Calculated properties

r²SCAN run on zirconium palladium antimonide Zr₂PdSb₃ (P4̄m2), (100) slab, ZrPdSb-terminated, with ZrSb₂ beneath finished: work function Φ = 4.27 eV
GGA-PBEsol run on PbSe (lead selenide) (P6₃/mmc) (remark: doubtful: differences from other cells or methods may come from unequal k-meshes, smearings or other settings) finished: lowest zone-center optical phonon frequency (negative if imaginary) = 24.68 cm⁻¹
r²SCAN run on LaAuAl₃ intermetallic (I4mm) finished: relative increase in electrical resistivity with temperature at 300 K = 0.37 % per K, electrical resistivity at 77 K = 2.2 μΩ-cm, resistivity of a 8 nm nanowire along the most favorable of the three axes at 300 K = 37 μΩ-cm, current-weighted electron mean free path at 300 K = 17 nm, Drude lifetime τD at T = 300 K = 19 fs, κe (Wiedemann–Franz, 300 K) = 50 W/(m·K)
DD-r2SCANH run on geikielite (magnesium titanate), at the r²SCAN equilibrium geometry finished: calculated minimum direct energy gap = 6.20 eV; vs measured: band gap = 3.7 eV (298 K)
HSE run on zirconium tungsten silicide Zr₃WSi₂ (Fmm2) finished: calculated Eg = 0.00 eV
GGA-PBEsol run on SrN₂ (strontium diazenide) (I4/mmm) finished: mean atomic volume = 14.7 Å^3/atom
HSE run on C₁₁H₁₆ClN₅O₂ (Cc) finished: calculated Eg = 4.81 eV
r2SCAN+rVV10 run on Sb2S1.5Se1.5 (Pnma), random alloy finished: average antimony–sulfur nearest-neighbour (NN) separation = 2.58 Å, average antimony–selenium nearest-neighbour (NN) separation = 2.70 Å
r2SCAN with spin–orbit coupling run on F₆GeSn (C2/m) finished: band gap Eg including spin-orbit coupling (r2SCAN) = 4.65 eV
rVV10 run on CuAuIn intermetallic (Imma) (remark: doubtful: it includes the strain energy of another functional's geometry) finished: formation energy per atom = 0.00 eV per atom
r²SCAN run on two-layer pseudowollastonite (calcium metasilicate) finished: mean atomic volume = 13.2 Å^3/atom; vs measured: volume = 13.27 Å³/atom (diffraction)
r²SCAN run on Pt₅Al₃ intermetallic (Cmmm) finished: formation energy per atom = -0.95 eV per atom; vs measured: Pt5Al3 (Pbam): formation enthalpy = -704 kJ/mol, or -0.9121 eV/atom (quoted from the de Boer and Pretorius compilations)
r2SCAN+rVV10 with HSE06 band edges run on AsK₂Mg₂P (P4mm), V(Mg), optimal growth conditions for forming the defect finished: defect formation energy ΔHD,q (q = -1, EF = EV) = 2.88 eV, defect formation energy ΔHD,q (q = -2, EF = EV) = 3.86 eV
HSE run on cesium potassium titanium fluoride Cs₂KTiF₆ (Immm) finished: high-frequency relative permittivity = 2.20, real part of the refractive index = 1.48, optical birefringence = 0.003, normal-incidence reflectivity from ε∞ = 0.038, electronic polarizability volume = 12.9 Å³ per formula unit
PBEsol+DMFT run on antiferrodistortive STO, Mo(Sr), substitution level 1/8 finished: largest screened d-shell local moment in the paramagnetic phase = 2.756 Bohr magnetons, largest instantaneous d-shell magnetic moment = 2.925 Bohr magnetons
r2SCAN+rVV10 run on melt-quenched amorphous Ge₀.₃₁Si₀.₂₂Te₀.₃Se₀.₁₇ (remark: a learned potential made the glass; this method failed its lab check; its conductivities tend to be low) finished: Allen-Feldman thermal conductivity at 100 K = 0.140 W/(m·K), Allen-Feldman thermal conductivity at 150 K = 0.150 W/(m·K), Allen-Feldman thermal conductivity at 200 K = 0.154 W/(m·K), Allen-Feldman thermal conductivity at 250 K = 0.156 W/(m·K), Allen-Feldman thermal conductivity at 400 K = 0.158 W/(m·K), Allen-Feldman thermal conductivity at 500 K = 0.159 W/(m·K)